Within r2SCAN, intermetallic HfTi5In6 (Immm) is found to have an electrons per atom (filled shells, In 5p) of 2.4 and a band centre from the Fermi level (filled shells, In 5p) of -3.26 eV.

Within PBEsol, intermetallic V3Mo2Rh (P4/mmm) is found to have a lowest optical phonon at the zone centre (negative if imaginary) of 85.94 cm⁻¹, a resistivity from phonons at 300 K (in the basal plane) of 27.99 μΩ cm, a resistivity from phonons at 300 K (along c) of 42.01 μΩ cm, an electron-phonon coupling constant λ of 0.582 and an electrons' mean free path at 300 K of 5.316 nm.

C3Ge3Si4 (Cm) ((100) in-plane biaxial strain of +0.5%) was studied in GFN1-xTB (tight binding), where its energy relative to the unstrained cell equals 0.477 meV/atom and its mean in-plane stress, positive in tension equals 1.083 GPa.

the zirconium tungsten oxide ZrWO4 (I4_1/amd) (for T = 300 K) was studied in r2SCAN+U, where its median free path (heat carriers) equals 30 nm, its median speed (heat carriers) equals 4.2 km/s and its median lifetime (heat carriers) equals 8.1 ps.

the iron cobalt hydride Fe2Co6H (Fm-3m) (compare: mixture) was studied in BEEF-vdW against the same mixture relaxed again, where its energy in BEEF-vdW above the mixture of its competing phases equals 82 meV per atom.

intermetallic Fe3Co (Cmme) was studied in r2SCAN, where its reflectance (450 nm) equals 52 %, its reflectance (550 nm) equals 53 %, its reflectance (633 nm) equals 55 % and its reflectance (650 nm) equals 56 %.

Within DD-RSH-CAM, Se-site F in CdCu2GeSe3Te (Cm) (2a site at (0.89, 0, 0.75)) is found to have a transition level above valence band (+1/-1) of 0.78 eV and a transition level below conduction band (+1/-1) of 0.28 eV.

Within HSE06 + SOC, hole-type charge carriers in ordered Ba0.5Ca0.5O (Pnma) is found to have a Seebeck coefficient at 300 K (doping 1e+18 per cm³) of 584 μV/K, a Seebeck coefficient at 300 K (doping 1e+19 per cm³) of 387 μV/K, a Seebeck coefficient at 300 K (doping 1e+20 per cm³) of 202 μV/K and a Seebeck coefficient at 300 K (doping 1e+21 per cm³) of 69 μV/K.

Within r2SCAN with HSE06 band edges, Mg-site vanadium in CMgN2 (R-3m) is found to have a unpaired electrons (charge +2) of 1, a unpaired electrons (charge +1) of 2, a unpaired electrons (charge 0) of 3 and a unpaired electrons (charge -3) of 0.00.

Within r2SCAN, ordered Cs0.5K0.5Br (Fm-3m) (remark: without LO-TO splitting) is found to have a highest zone-center phonon frequency of 82 cm-1.

amorphous Fe78Co12B10 alloy was studied in r2SCAN (remark: a learned potential made the glass), where its harmonic heat capacity (500 K) equals 0.462 J/(g K) and its harmonic heat capacity (600 K) equals 0.468 J/(g K).

Within r2SCAN+rVV10, InGaAs2(112) [zincblende (110)] with a MoSe2(0001) overlayer is found to have a work of separation of 0.265 J/m², a shortest distance across of 3.38 Å and an interface dipole of 0.0279 eV.

Within r2SCAN, a defect pair of Hf-site Al and Hf-site Nb in monoclinic HfO2 is found to have a lowest energy found relative to the nearest pair (charge 0, 4.54 Å apart) of 0.24 eV.

Within r2SCAN+rVV10, TmS (Fm-3m) is found to have a width of the clear window above the lowest plasmon of 0.00 eV, a width of the hyperbolic range of photon energy of 0.00 eV, a chroma C* of 24, a lightness L* of 92, a redness a* of -4 and a yellowness b* of 24.

As measured, GeI2 (P-3m1) has a band gap of 2.59 eV (optical measurement). Within rev-vdW-DF2, CdI2-type GeI2 is found to have a calculated least direct gap of 1.91 eV and a calculated band gap with spin-orbit coupling of 1.73 eV.

the calcium lanthanum niobium oxide Ca2LaNbO6 (R3) (for T = 300 K) was studied in r2SCAN, where its lattice thermal conductivity (a) equals 3.5 W/(m K), its lattice thermal conductivity (b) equals 3.5 W/(m K) and its lattice thermal conductivity (c) equals 3.0 W/(m K).

Within r2SCAN, the scandium niobium sulfide ScNb3S6 (P6_322) is found to have an electrons per atom (filled shells, Sc 3d) of 1.6, an electrons per atom (filled shells, Nb 4d) of 4.2, an electrons per atom (filled shells, S 3p) of 4.5 and a band centre from the valence band top (filled shells, S 3p) of -4.56 eV.

Co5(P2O7)4 (P-1) was studied in r2SCAN+U, where its energy above hull equals 132 meV/atom and its density equals 3.26 g/cm³.

Within r2SCAN, the hafnium palladium antimonide Hf6PdSb2 (P-62m) is found to have a states at Fermi level with spin-orbit coupling of 0.51 per eV per atom.

Within PET-MAD-S 1.6 (machine-learned potential), the scandium aluminum fluoride Sc2AlF9 (P-3m1) ((0001) in-plane biaxial strain of -1.6%) is found to have a volume of 14.5 Å³/atom.

intermetallic NiCuSn (P4_2/mmc) was studied in r2SCAN, where its interband ε2 (3 eV) equals 11 and its interband ε2 (5 eV) equals 8.0.

Pb2Ge8Se3STe6 (Cm) was studied in r2SCAN, where its formation energy equals -0.16 eV/atom.

the scandium osmium oxide Sc6OsO12 (R-3) was studied in r2SCAN, where its hole mass (in the ab plane) equals 33 m_e and its hole mass (along c) equals 34 m_e.

intermetallic Ca8Zn2Al (Immm) was studied in r2SCAN (remark: metallic, and in good metals electrons carry most of the heat), where its longitudinal sound speed equals 4.20 km/s, its transverse sound speed equals 2.27 km/s, its mean sound speed equals 2.54 km/s, its Debye temperature equals 239 K and its minimum lattice thermal conductivity equals 0.49 W/(m K).